At the DFT-HSE06 level, Na2PbGeSe4 (Cm) (+2.25% biaxial strain in the (010) plane, other dimensions held) (remark: without LO-TO splitting) shows an ω$_{max}$(Γ) of 277 cm⁻¹.

At the MACE-MPA-0 (machine-learned potential) level, Sn$_2$NbPbO$_6$ (No. 99) (remark: without LO-TO splitting) shows an ω$_{max}$(Γ) of 834 cm⁻¹.

According to PET-OMAD-S (machine-learned potential), InPO4 (I41/amd) (remark: without LO-TO splitting) has an ω$_{max}$(Γ) of 1028 cm⁻¹.

Experimentally, PtSb2 (Pa-3) has a highest zone-centre phonon of 202 cm⁻¹ (single crystal, 295 K, far-infrared reflectivity). At the MACE-MPA-0 (machine-learned potential) level, PtSb$_2$ (platinum diantimonide) (No. 225) (remark: without LO-TO splitting) shows an ω$_{max}$(Γ) of 118 cm⁻¹.

At the PET-OMat-S (machine-learned potential) level, ZrRuSb (No. 157) (remark: without LO-TO splitting) shows an ω$_{max}$(Γ) of 235 cm⁻¹.

At the r²SCAN+U level, CaMnF$_6$ (No. 148) (remark: without LO-TO splitting) shows an ω$_{max}$(Γ) of 627 cm⁻¹.

According to DFT-PBEsol, Ni2PdCuIn8 (P422) (remark: without LO-TO splitting) has an ω$_{max}$(Γ) of 206 cm⁻¹.

At the r²SCAN+U level, BiMn$_2$O$_2$(PO$_4$) (No. 62) (remark: without LO-TO splitting) shows an ω$_{max}$(Γ) of 1119 cm⁻¹.

At the rVV10 level, ZrSeS (No. 10) (remark: without LO-TO splitting) shows an ω$_{max}$(Γ) of 300 cm⁻¹.

According to DFT-PBEsol, Ba$_2$Ni$_3$Ga (No. 25) (remark: without LO-TO splitting) has an ω$_{max}$(Γ) of 231 cm⁻¹.

According to PBEsol+U, YI$_3$ (yttrium triiodide) (No. 176) (remark: without LO-TO splitting) has an ω$_{max}$(Γ) of 176 cm⁻¹.

According to DFT-HSE06, BaSrCa2O2Te2 (P3m1) (remark: without LO-TO splitting) has an ω$_{max}$(Γ) of 557 cm⁻¹.

In the lab, Sr2Nb2O7 (Cmc21) shows a highest zone-centre phonon of 864.9 cm⁻¹ (300 K, Raman scattering). At the DFT-r2SCAN level, Sr$_2$Nb$_2$O$_7$ (strontium pyroniobate) (No. 63) (remark: has imaginary modes; without LO-TO splitting) shows an ω$_{max}$(Γ) of 858 cm⁻¹.

At the r²SCAN+U level, CaFe$_4$(PO$_4$)$_4$ (No. 1) (remark: without LO-TO splitting) shows an ω$_{max}$(Γ) of 1162 cm⁻¹.

At the DFT-r2SCAN level, Co4ZnGa3 (P4/mmm) (remark: without LO-TO splitting) shows an ω$_{max}$(Γ) of 278 cm⁻¹.

At the DFT-r2SCAN level, NaLaSnO$_4$ (No. 129) (remark: without LO-TO splitting) shows an ω$_{max}$(Γ) of 744 cm⁻¹.

At the PET-OMAD-S (machine-learned potential) level, C$_5$Si$_3$ (No. 38) (remark: without LO-TO splitting) shows an ω$_{max}$(Γ) of 939 cm⁻¹.

According to PET-OMat-S (machine-learned potential), PbHg5S6 (P3m1) (remark: without LO-TO splitting) has an ω$_{max}$(Γ) of 261 cm⁻¹.

At the r²SCAN+U level, AgV2(PO4)(P2O7) (C2/c) (remark: without LO-TO splitting) shows an ω$_{max}$(Γ) of 1183 cm⁻¹.

At the r²SCAN+D3(BJ)-ATM level, KNa$_2$ZnH$_5$ (No. 71) (-1% biaxial strain in the (001) plane) (remark: without LO-TO splitting) shows an ω$_{max}$(Γ) of 1362 cm⁻¹.

According to DFT-r2SCAN, VTaO$_5$ (No. 15) (remark: without LO-TO splitting) has an ω$_{max}$(Γ) of 1025 cm⁻¹.

According to DFT-PBEsol, ZnPt$_2$In (No. 63) (remark: without LO-TO splitting) has an ω$_{max}$(Γ) of 199 cm⁻¹.

At the DFT-r2SCAN level, In$_4$NAs$_2$P (No. 156) (remark: without LO-TO splitting) shows an ω$_{max}$(Γ) of 507 cm⁻¹.

At the DFT-r2SCAN level, beta-calcium orthosilicate (remark: without LO-TO splitting) shows an ω$_{max}$(Γ) of 992 cm⁻¹.

At the vdW-DF2 level, SrScIr$_2$Ga$_2$ (No. 164) (remark: without LO-TO splitting) shows an ω$_{max}$(Γ) of 205 cm⁻¹.

At the PET-MAD-S 1.6 (machine-learned potential) level, Sr2SH2 (I4/mmm) (remark: without LO-TO splitting) shows an ω$_{max}$(Γ) of 1005 cm⁻¹.

According to DFT-PBEsol, AgCuAl2 (Cm) (remark: without LO-TO splitting) has an ω$_{max}$(Γ) of 323 cm⁻¹.

At the DFT-HSE06 level, K$_3$Li$_4$Lu$_7$SnO$_{16}$ (No. 160) (remark: without LO-TO splitting) shows an ω$_{max}$(Γ) of 686 cm⁻¹.

According to DFT-r2SCAN, Sm$_3$Cu$_3$Sb$_4$ (No. 220) (remark: without LO-TO splitting) has an ω$_{max}$(Γ) of 192 cm⁻¹.

At the DFT-PBEsol level, Cu$_9$In$_4$ (No. 215) (at 5 GPa) (remark: without LO-TO splitting) shows an ω$_{max}$(Γ) of 252 cm⁻¹.

At the vdW-DF-cx level, Sr2TeI2 (R-3m) (remark: without LO-TO splitting) shows an ω$_{max}$(Γ) of 160 cm⁻¹.

At the SevenNet-0 (machine-learned potential) level, LaCu2InO4 (P-3m1) (+3% biaxial strain in the (0001) plane) (remark: without LO-TO splitting) shows an ω$_{max}$(Γ) of 730 cm⁻¹.